With r²SCAN+rVV10, we obtain for RbKGeSeS2 (C2/m) a mean atoms-in-molecules (AIM) charge on Rb of 0.82 e, a mean atoms-in-molecules (AIM) charge on K of 0.83 e, a mean atoms-in-molecules (AIM) charge on Ge of 1.31 e, a mean atoms-in-molecules (AIM) charge on Se of -0.97 e and a mean atoms-in-molecules (AIM) charge on S of -1.00 e.

Calculations on magnesium orthovanadate (R-3m) with r2SCAN meta-GGA yield a B/G ratio of 1.77, a longitudinal elastic wave velocity (v_l) of 7.89 km/s, a v_t of 4.48 km/s, an average sound velocity of 4.98 km/s, a θ_Debye of 667 K and a κ_L,min of 1.9 W/m-K.

Calculations on Hf6PdSn2 (P-62m) with r2SCAN meta-GGA yield an elastic stiffness C11 of 213 GPa, an elastic stiffness C12 of 86.2 GPa, an elastic stiffness C13 of 105 GPa, an elastic stiffness C33 of 158 GPa and an elastic stiffness C44 of 86.5 GPa.

Calculations on a (110) slab of ZrTaN3 (Pnma) with r2SCAN meta-GGA yield a valence band maximum below the vacuum level of 6.0 eV.

Calculations on Nb2Rh9Pd (P4/mmm) with r2SCAN meta-GGA yield a spectral width of the hyperbolic regime of 0.00 eV and an average interband ε₂ between 800 and 2500 nm of 75.

With r2SCAN meta-GGA, we obtain for BaAgF4 (C2/c) an electron effective mass m_e* at 22° to [10−1] of 12 m_0, an electron effective mass along b of 31 m_0 and an electron effective mass m_e* at 2° to [101] of 31 m_0.

With r²SCAN with hybrid band edges, we obtain for amorphous Sc0.7Sr0.3O1.35 on GaN (remark: a learned potential made the glass; this method failed a lab check: barrier for electrons) an electron injection barrier of 1.561 eV.

With r2SCAN meta-GGA, we obtain for a (100) slab of CeNiAl4 (Cmcm) (terminated by CeNiAl4 over CeNiAl4) a scalar surface stress ½ Tr f (positive if tensile) of 1.7 N/m.

Calculations on ordered Hf0.75Zr0.25O2 (P-42m) with r²SCAN, of the electrons alone, at long wavelengths yield an optical birefringence of 0.109 and an index of refraction (n) of 2.196.

Calculations on Te2As2Se (R-3m) with r²SCAN+D3(BJ) yield a volume per atom of 26 Å³/atom.

Calculations on glassy HfO2-SiO2-La2O3 (molar ratio 72:22.2:5.8) with r²SCAN+rVV10 (remark: a learned potential made the glass) yield a phonon heat capacity C_v(500 K) in the harmonic approximation of 0.370 kJ/(kg K) and a phonon heat capacity C_v(600 K) in the harmonic approximation of 0.384 kJ/(kg K).

Calculations on electrons in PtGeO4 (C2/m) with r²SCAN + spin-orbit coupling yield a (PF/τ)_max (300 K, abs(S) ≥ 100 μV/K) of 5.0 ×10¹⁰ W/(m K² s).

With DFT (PBEsol), we obtain for triclinic copper tungstate a volume per atom of 11 Å³/atom. As measured, it has a volume of 11.02 Å³/atom (diffraction).

With r2SCAN meta-GGA, we obtain for HfMoGa2 (Pnma) a λ at the reflectance dip of 530 nm and a R at the reflectance dip of 48 %.

With r2SCAN meta-GGA, we obtain for CsRbGd2O4 (P-6m2) a nearest-neighbour Gd–O distance of 2.36 Å, a nearest-neighbour Rb–O distance of 2.94 Å and a nearest-neighbour Cs–O distance of 3.07 Å.

With r²SCAN+rVV10, we obtain for C12H15ClN4O3 (P-1) a calculated smallest direct gap of 1.98 eV.

Calculations on CaCu5-type LaCo5 (P6/mmm) with r²SCAN + spin-orbit coupling yield an anisotropy constant K of 6.84 MJ/m³, an anisotropy energy E_ani of 0.75 meV per magnetic atom, an anisotropy field of 16 T, a magnetic hardness parameter of 2.78, a theoretical maximum energy product of 222 kJ/m³ and a spin magnetization of 1.06 T. As measured, it has a magnetic anisotropy constant of 6.3 MJ/m³ (hexagonal, uniaxial Ku, from extrapolated anisotropy field) and a saturation magnetisation of 0.909 T (CaCu5 type).

With r2SCAN meta-GGA, we obtain for Zn2GaSbO6 (R3) an ab-plane hole mass of 2.8 m_0 and a m_h* along c of 5.4 m_0.

With r²SCAN+rVV10, we obtain for the P-31m PbSb2O6(10-11)/Cmcm Al2TiO5(010) interface an interfacial work of separation of 1.18 J/m^2, a d_min (film–substrate) of 1.82 Å and an interfacial dipole shift of -0.144 eV.

With r2SCAN meta-GGA, we obtain for Cu2Al6O5(BO3)4 (Cm) an E above hull of 15 meV/atom, an E_coh per atom of 6.24 eV per atom and a D_calc of 3.16 g/cm^3.

With r²SCAN shifted to the HSE06 gap, we obtain for Ba5Nb3O3F20 (P63/m) a long-wavelength limit of the optical refractive index n_∞ of 1.62, an ε_∞ of 2.63, a refractive index n (λ = 589 nm) of 1.64, a Δn (long-wavelength limit) of 0.003, a birefringence at a wavelength of 589 nm of 0.004 and an Abbe number (ν_d) of 42.

Calculations on the Mg_In defect in Ba4In2Te2Se5 (P4/mbm) (in the growth regime where the defect forms most readily) with r²SCAN+rVV10 with HSE06 band edges (remark: further charges may be stable) yield a formation energy E_f of the defect with charge +1 for a Fermi level at the top of the valence band of 1.12 eV, a formation energy E_f of the defect with charge 0 for a Fermi level at the top of the valence band of 0.87 eV and a formation energy E_f of the defect with charge -1 for a Fermi level at the top of the valence band of 1.28 eV.

With r2SCAN meta-GGA, we obtain for Y3RuO7 (Amm2) a phonon contribution to the Helmholtz free energy (T = 50 K) of 62 meV/atom, a phonon contribution to the Helmholtz free energy (T = 100 K) of 61 meV/atom, a phonon contribution to the Helmholtz free energy (T = 200 K) of 51 meV/atom, a phonon contribution to the Helmholtz free energy (T = 298 K) of 34 meV/atom, a phonon contribution to the Helmholtz free energy (T = 600 K) of -56 meV/atom and a phonon contribution to the Helmholtz free energy (T = 1000 K) of -230 meV/atom.

Calculations on Tl2CaThSe4 (P2/m) with r²SCAN+rVV10 yield an E above hull of 18 meV/atom, an E_coh per atom of 4.52 eV per atom, a D_calc of 6.86 g/cm^3 and a spin-orbit-corrected formation energy per atom of -1.477 eV per atom.